| Crystal | Symmetry | System | measured | Functional | Remark | Result |
|---|---|---|---|---|---|---|
| rock-salt YS | Fm-3m | - | - | revPBE | - | density of states within about 0.2 eV of the Fermi level 0.426 states/eV per atom; mean Fermi velocity 9.261 10⁵ m/s |
| Sn2Re6Se11 | R-3c, No. 167 | - | - | r2SCAN | - | density 8.52 g/cm³; energy above competing phases 6 meV/atom; cohesive energy 4.56 eV/atom |
| KOs2P2 | I4/mmm, No. 139 | - | - | r2SCAN+rVV10 | - | density 8.08 g/cm³; cohesive energy 5.46 eV/atom; states at Fermi level 0.40 per eV per atom |
| Sn3Ge5Si4 | P3m1, No. 156 | neutral germanium vacancy (VGe) (site 5 of 5), 36-atom cell, from the pure elements | - | WC | doubtful: it includes the strain energy of another functional's geometry | formation energy 0.37 eV |
| RuIr3B | P3m1 | - | - | r2SCAN | - | volume 12.6 Å³ per atom |
| YNiIr | Imma, No. 74 | - | - | r2SCAN | - | density 11.46 g/cm³; energy above competing phases -34 meV/atom; cohesive energy 5.97 eV/atom; states at Fermi level 0.80 per eV per atom |
| Rb4Au3Br | Im-3m, No. 229 | start: r²SCAN | - | GW (G0W0@r2SCAN) | - | calculated band gap 2.76 eV |
| LaMoO3 | R-3c, No. 167 | - | - | r2SCAN linear response | - | magnon bandwidth by linear response 169 meV; Curie-Weiss temperature by linear response -755 K; magnon speed by linear response 60.2 km/s |
| tetragonal cobalt(II) selenide | - | - | CoSe (P63/mmc): cohesive energy = 721 kJ/mol (heats of formation); CoSe (phase not stated): density = 7.65 g/cm³ (hexagonal) | PBE | - | density 5.98 g/cm³; energy above competing phases 6 meV/atom; cohesive energy 4.08 eV/atom; states at Fermi level 1.37 per eV per atom |
| strontium superoxide | I4/mmm, No. 139 | - | - | PBE | - | largest atomic moment 0.32 μB; magnetisation 0.29 T; size of the spin polarisation at Fermi level 100 %; lead of parallel spins over the best other order 9 meV per magnetic atom |
| Hf2AgCd | P4mm, No. 99 | +1.5% biaxial strain in the (001) plane | - | PBE | - | strain normal to the (001) plane -2.092 % |
| BaPdP | P213, No. 198 | - | - | r2SCAN | - | spin polarisation of the current, negative for the minority spin 0.0 %; lowest plasma frequency of any direction 1.53 eV; highest plasma frequency of any direction 1.53 eV; resistivity times mean free path 62.6 10⁻¹⁶ Ω m²; resistivity times mean free path, along the best axis 62.6 10⁻¹⁶ Ω m²; resistivity times mean free path, along the worst axis 62.6 10⁻¹⁶ Ω m² |
| Ca2MgF6 | Immm, No. 71 | - | - | r2SCAN+rVV10 | - | density 3.34 g/cm³; energy above competing phases 86 meV/atom; cohesive energy 5.34 eV/atom |
| WICl3 | Immm, No. 71 | - | - | HSEsol | - | calculated least direct gap 1.17 eV; density 5.01 g/cm³; energy above competing phases 31 meV/atom |
| CaAlSiH | P3m1, No. 156 | - | - | PBE | - | volume 17.5 Å³ per atom |
| ZnSiAsP | Pmm2, No. 25 | - | - | r2SCAN | - | mean electron effective mass 0.23 electron masses |
| BaPdGe | P213, No. 198 | - | - | r2SCAN | - | share of sunlight that a flat surface absorbs 50 %; plasmonic quality −ε1/ε2 at 633 nm 0.00; reflectance at 633 nm 48 %; transmittance of daylight through a film 10 nm thick 26 % |
| TaCrSi | Pnma, No. 62 | no spin | - | r2SCAN | - | density 10.47 g/cm³; cohesive energy 5.76 eV/atom; states at Fermi level 0.87 per eV per atom |
| CoFeCl4 | Imma, No. 74 | - | - | r2SCAN+rVV10 | - | formation energy -1.11 eV per atom |
| trisodium phosphate | P21, No. 4 | - | Na3PO4 (P-421c): formation enthalpy = -1925 kJ/mol (298 K) | r2SCAN | - | formation energy -2.36 eV per atom |
| copper | Fm-3m, No. 225 | - | - | AM05 | - | density of states within about 0.4 eV of the Fermi level 0.318 states/eV per atom |
| AlBAs2 | R3m | - | - | PBEsol | - | calculated band gap 0.35 eV |
| Mo2Sb3BO12 | C2/c, No. 15 | - | - | r2SCAN with independent particles and HSE06's gap, where absorption reaches 1 per μm | by direct transitions alone, 0.09 eV above the indirect gap | photon energy at which absorption reaches 1 per μm 3.58 eV |
| gold(I) sulfide | Pn-3m, No. 224 | +2% biaxial strain in the (001) plane | - | MACE-MPA-0 (machine-learned potential) | - | energy relative to the unstrained cell 0.189 meV/atom; mean in-plane stress, positive in tension 0.146 GPa |
| CaLaGaO4 | Pnma, No. 62 | - | - | HSE06 | - | calculated least direct gap 5.18 eV |
| HfSiS4 | I41/amd, No. 141 | - | - | MACE-MPA-0 (machine-learned potential) | - | formation energy -0.97 eV per atom |
| cubic antiperovskite La3AlN | - | on the lattice of La3InN | - | MACE-MPA-0 (machine-learned potential) | - | longitudinal speed of sound in a polycrystal 4.173 km/s; transverse speed of sound in a polycrystal 2.387 km/s; elastic Debye temperature 263.9 K |
| Tc5ZnGa3Si6 | P-1, No. 2 | - | - | r2SCAN, of the electrons alone, at long wavelengths | - | refractive index 4.482; birefringence 0.372 |
| ordered In0.75Ga0.25N | Pm, No. 6 | neutral gallium vacancy (VGa), 32-atom cell, from the pure elements | - | MACE-MPA-0 (machine-learned potential) | - | formation energy 5.27 eV |
| 3R-silver aluminate | - | - | band gap = 3.2 eV (3-layer polytype, powder, diffuse reflectance) | r2SCAN | - | calculated band gap 1.86 eV |
| K2Li2TiSe4 | P2/c, No. 13 | - | - | r2SCAN | - | formation energy -1.47 eV per atom |
| BaSrPI | R-3m | gap: G0W0, wavelength: 450, thickness: 500 | - | r2SCAN with independent particles and G0W0's gap, where absorption reaches 1 per μm | - | photon energy at which absorption reaches 1 per μm 2.50 eV |